| Compound | Symmetry | System | experimental value | Functional | Remark | Result |
|---|---|---|---|---|---|---|
| ordered Hf$_{0.25}$Ti$_{0.75}$Al$_{2}$ | Cm | - | - | r²SCAN | - | density of states within about 0.4 eV of the Fermi level 0.413 states/eV per atom |
| Ta$_{2}$BC | Cmcm | (1 0 1) surface | - | r²SCAN | - | work function 3.98 eV |
| Co3Ni | Pm-3m | (111) surface, 4.0 Å film | - | GGA-PBEsol | - | work function 5.14 eV |
| NaCd$_{2}$Zn$_{2}$P$_{3}$ | R-3m | - | - | r²SCAN | - | electrons per atom (filled shells, Cd 4d) 10; band centre from the valence band top (filled shells, Cd 4d) -9.01 eV; electrons per atom (filled shells, Zn 3d) 10; band centre from the valence band top (filled shells, Zn 3d) -7.66 eV; electrons per atom (filled shells, P 3p) 4.7; band centre from the valence band top (filled shells, P 3p) -2.96 eV |
| Ni(VO)$_{2}$(PO$_{4}$)$_{2}$ | P2$_{1}$/c | - | - | r²SCAN+U | - | electrons per atom (filled shells, Ni 3d) 8.2; band centre from the valence band top (filled shells, Ni 3d) -3.63 eV; electrons per atom (filled shells, V 3d) 2.9; band centre from the valence band top (filled shells, V 3d) -3.61 eV; electrons per atom (filled shells, P 3p) 1.0; band centre from the valence band top (filled shells, P 3p) -6.47 eV |
| Hf$_{4}$MnIn | C2/c | - | - | r²SCAN | - | electrons per atom (filled shells, In 5p) 2.6; band centre from the Fermi level (filled shells, In 5p) -2.37 eV |
| Ca3Si2O7 | Ima2 | - | - | r²SCAN | - | shear modulus 49 GPa; Young's modulus 124 GPa |
| ordered SnSe$_{0.25}$S$_{0.75}$ | Cm | - | SnSe0.25S0.75 (alloy, orthorhombic, Pnma): smallest direct gap 1.2 eV (film, UV-Vis transmission) | M06-SX | - | calculated band gap 0.93 eV |
| La$_{2}$Mg$_{4}$NiAg | Amm2 | - | - | r²SCAN | - | colour CIELAB (L*) 84; colour CIELAB (a*) 0.00; colour CIELAB (b*) 3; colour CIELAB (C*) 4 |
| strontium thioaluminate (SrAl$_{2}$S$_{4}$) | I422 | -0.8% (110) biaxial strain | - | GGA-PBEsol | without LO-TO splitting | highest zone-center phonon 512 cm-1 |
| Ba$_{3}$ZnON$_{2}$ | P4/mmm | Ba antisite on the Zn site ($\mathrm{Ba_{Zn}}$) | - | r²SCAN with HSE06 band edges | - | zero phonon line (electron capture at charge +1) 0.70 eV; relaxation energy (electron capture at charge +1) 0.38 eV; mean phonon energy (electron capture at charge +1) 49 meV; classical barrier to nonradiative capture (electron capture at charge +1) 0.07 eV |
| MgLi2SiTe4 | I-42m | - | - | PBE0 | - | calculated band gap 2.99 eV |
| AgSbOSe | P4/nmm | - | - | r²SCAN + SOC | - | valence spin splitting 0.00 meV; valence spin splitting coefficient α 0.00 eV Å; conduction spin splitting 0.00 meV; conduction spin splitting coefficient α 0.00 eV Å |
| Eu$_{2}$BN$_{2}$I | P2$_{1}$/m | - | Eu2BN2I (monoclinic): density 5.57 g/cm³ (X-ray density from lattice parameters) | r²SCAN | - | shear modulus 16.4 GPa; Young's modulus 43.0 GPa; Poisson ratio 0.31; density 5.69 g/cm³; hydrostatic bulk modulus 37.2 GPa; universal anisotropy index 0.47 |
| amorphous S$_{0.74}$As$_{0.26}$ | - | - | - | HSE | a learned potential made the glass | calculated gap without tail states 2.882 eV |
| Ta$_{4}$FeGa | P4/mcc | - | - | r²SCAN | - | shear modulus 117 GPa; Young's modulus 294 GPa; Poisson ratio 0.26; density 14.4 g/cm³; hydrostatic bulk modulus 201 GPa; universal anisotropy index 0.03 |
| amorphous silicon barium aluminum oxynitride (Ba/(Si+Ba+Al) = 0.22, Al/(Si+Ba+Al) = 0.15, N/(N+O) = 0.19) | - | - | - | r²SCAN | a learned potential made the glass | static dielectric constant 8.400 |
| La2Pd2Ge | C2/c | - | - | r²SCAN | - | states at the Fermi level 0.24 per eV per atom |
| amorphous Se$_{0.44}$Ge$_{0.25}$Sb$_{0.17}$Te$_{0.14}$ | - | - | - | r²SCAN+rVV10 | a learned potential made the glass | harmonic heat capacity (500 K) 0.269 J/(g K); harmonic heat capacity (600 K) 0.270 J/(g K) |
| Ru$_{4}$Si$_{3}$ | Pnma | - | - | r²SCAN | - | rms displacement at 298 K (Ru, a) 0.060 Å; rms displacement at 298 K (Ru, b) 0.061 Å; rms displacement at 298 K (Ru, c) 0.059 Å; rms displacement at 298 K (Si, a) 0.080 Å; rms displacement at 298 K (Si, b) 0.063 Å; rms displacement at 298 K (Si, c) 0.074 Å |
| La$_{3}$Bi$_{5}$O$_{12}$ | I-43m | - | - | r²SCAN | signs depend on the cell's orientation | Pockels coefficient (r41) -2.84 pm/V |
| Pd5Au2O8 | Immm | (100) surface | - | r²SCAN | - | work function 5.63 eV |
| CaPtGe | P2$_{1}$3 | (0 0 1) surface, t$_{film}$ = 9.6 Å | - | r²SCAN | - | work function 3.84 eV |
| cubic LiZn(110) contact to TiO$_{2}$(101) (I4$_{1}$/amd) | - | - | - | r²SCAN+rVV10 with HSE06 band edges | this method failed a lab check: a barrier's change between two metals on one substrate | electron barrier 0.0544 eV; hole barrier 3.54 eV |